When rhombohedral Mo6EuS8 is calculated with DFT (r2SCAN), the hull distance is 0.0 meV/atom, the atomisation energy per atom is 5.03 eV per atom, the N(EF) is 0.72 per eV per atom, the bare linear specific-heat coefficient γb is 25.6 mJ/(mol K²) and the ρ_calc is 5.78 g/cm3. When Cd3Au4Ti2 (P-3m1, #164) is calculated with PBEsol+DMFT, the electronic heat capacity coefficient is 19.800 mJ/(mol K²). When BaVS3 (Pm-3m) is calculated with PBEsol+DMFT, the electronic heat capacity coefficient is 9.725 mJ/(mol K²). When BaCuO4 (P-1, #2) is calculated with DFT (r2SCAN), the constant-volume heat capacity at 50 K is 29.4 J/(mol K), the constant-volume heat capacity at 100 K is 63.0 J/(mol K), the constant-volume heat capacity at 200 K is 100.2 J/(mol K), the constant-volume heat capacity at 298 K is 118.2 J/(mol K), the constant-volume heat capacity at 600 K is 138.6 J/(mol K) and the constant-volume heat capacity at 1000 K is 145.2 J/(mol K). We ran DFT (r2SCAN) on Mn12Nd (I-4m2, #119) and found that its hull distance is 9 meV/atom, its N(EF) is 0.43 per eV per atom, its bare linear specific-heat coefficient γb is 13.3 mJ/(mol K²), its ρ_calc is 6.27 g/cm3 and its net magnetic moment excluding 4f moments is 0.00 μB per formula unit. We ran PBEsol+DMFT on CrTiP (P-62m, #189) (+1.6% biaxial strain in the (0001) plane) and found that its electronic heat capacity coefficient is 4.641 mJ/(mol K²). We ran DFT (r2SCAN) on Al2CuMg3Gd3 (P-62m, #189) and found that its hull distance is 22 meV/atom, its atomisation energy per atom is 3.42 eV per atom, its N(EF) is 0.42 per eV per atom, its bare linear specific-heat coefficient γb is 8.91 mJ/(mol K²) and its ρ_calc is 5.23 g/cm3. When SnZn2Pt8 (C2/m, #12) is calculated with DFT (r2SCAN), the hull distance is 71 meV/atom, the atomisation energy per atom is 5.03 eV per atom, the N(EF) is 0.60 per eV per atom, the bare linear specific-heat coefficient γb is 15.6 mJ/(mol K²), the ρ_calc is 17.78 g/cm3 and the formation enthalpy with spin-orbit coupling is -0.304 eV per atom. When AlGa4Cu3La2 (P-4m2, #115) is calculated with DFT (r2SCAN), the hull distance is 34 meV/atom, the atomisation energy per atom is 3.99 eV per atom, the N(EF) is 0.39 per eV per atom, the bare linear specific-heat coefficient γb is 9.3 mJ/(mol K²) and the ρ_calc is 6.87 g/cm3. We ran r2SCAN+rVV10 on Sn3AuTe4 (R3m, #160) and found that its hull distance is 47 meV/atom, its atomisation energy per atom is 3.21 eV per atom, its N(EF) is 0.37 per eV per atom, its bare linear specific-heat coefficient γb is 6.96 mJ/(mol K²), its ρ_calc is 7.12 g/cm3 and its formation enthalpy with spin-orbit coupling is -0.175 eV per atom. We ran DFT (r2SCAN) on Hf3ScC2S2 (P3m1, #156) and found that its hull distance is 42 meV/atom, its atomisation energy per atom is 7.04 eV per atom, its N(EF) is 0.34 per eV per atom, its bare linear specific-heat coefficient γb is 6.40 mJ/(mol K²), its ρ_calc is 9.27 g/cm3 and its formation enthalpy with spin-orbit coupling is -1.508 eV per atom. We ran DFT (r2SCAN) on Pd5SbAs (P4/mmm, #123) and found that its hull distance is 13 meV/atom, its atomisation energy per atom is 4.10 eV per atom, its N(EF) is 0.67 per eV per atom, its bare linear specific-heat coefficient γb is 10.99 mJ/(mol K²), its ρ_calc is 10.53 g/cm3 and its formation enthalpy with spin-orbit coupling is -0.396 eV per atom. We ran DFT (r2SCAN) on USeS (Pnma, #62) and found that its hull distance is 0.0 meV/atom, its atomisation energy per atom is 5.38 eV per atom, its N(EF) is 0.016 per eV per atom, its bare linear specific-heat coefficient γb is 0.12 mJ/(mol K²), its ρ_calc is 8.66 g/cm3 and its formation enthalpy with spin-orbit coupling is -1.726 eV per atom. When Cd4SSe2Te (P-4m2, #115) is calculated with PET-OMAD-S (machine-learned potential), the wavenumber of the lowest-lying optical phonon at the Brillouin zone centre (negative if imaginary) is 31.95 1/cm, the average linear thermal expansion coefficient at 300 K is 4.928 10⁻⁶/K, the Grüneisen parameter at 300 K is 0.535, the heat capacity at 300 K under constant pressure is 192.08 J/(mol K) and the S_298.15 is 341.28 J/(mol K). When ordered Sn0.1Si0.9 (Imm2, #44) is calculated with DFT (r2SCAN), the wavenumber of the lowest-lying optical phonon at the Brillouin zone centre (negative if imaginary) is 82.35 1/cm, the average linear thermal expansion coefficient at 300 K is 2.796 10⁻⁶/K, the Grüneisen parameter at 300 K is 0.474, the heat capacity at 300 K under constant pressure is 20.33 J/(mol K) and the S_298.15 is 21.23 J/(mol K). We ran PBEsol+DMFT on NiSi (P213) (on the lattice of NiGe) and found that its electronic heat capacity coefficient is 1.548 mJ/(mol K²). As measured, unstrained NiSi (Pnma) has a Sommerfeld coefficient of 1.73 mJ/(mol K²). We ran r2SCAN+rVV10 on BaSrZnGa (R3m) and found that its hull distance is 15 meV/atom, its atomisation energy per atom is 2.56 eV per atom, its N(EF) is 0.52 per eV per atom, its bare linear specific-heat coefficient γb is 4.92 mJ/(mol K²) and its ρ_calc is 4.14 g/cm3. When Zn2YbP2 (P-3m1, #164) is calculated with DFT (r2SCAN), the constant-volume heat capacity at 50 K is 38.0 J/(mol K), the constant-volume heat capacity at 100 K is 75.0 J/(mol K), the constant-volume heat capacity at 200 K is 106.0 J/(mol K), the constant-volume heat capacity at 298 K is 115.5 J/(mol K), the constant-volume heat capacity at 600 K is 122.5 J/(mol K) and the constant-volume heat capacity at 1000 K is 124.0 J/(mol K). When SrIrRhO6 (P-31m) is calculated with PBEsol+DMFT, the electronic heat capacity coefficient is 22.887 mJ/(mol K²). When Ti2NbHfO8 (Cmmm, #65) is calculated with PBEsol+DMFT, the electronic heat capacity coefficient is 32.77 mJ/(mol K²). We ran PBEsol+DMFT on Co4RuMo (F-43m, #216) and found that its electronic heat capacity coefficient is 65.64 mJ/(mol K²). When Al2Ni2Ba (C2/m, #12) (on the lattice of BaNi2Ga2) is calculated with PBEsol+DMFT, the electronic heat capacity coefficient is 7.960 mJ/(mol K²). When IrCo5 (P4/mmm, #123) is calculated with PBEsol+DMFT, the electronic heat capacity coefficient is 95.40 mJ/(mol K²). We ran DFT (r2SCAN) on Ba5Pt2In (I4/mcm) and found that its hull distance is 17 meV/atom, its atomisation energy per atom is 3.66 eV per atom, its N(EF) is 0.71 per eV per atom, its bare linear specific-heat coefficient γb is 13.44 mJ/(mol K²), its ρ_calc is 6.58 g/cm3 and its formation enthalpy with spin-orbit coupling is -0.640 eV per atom.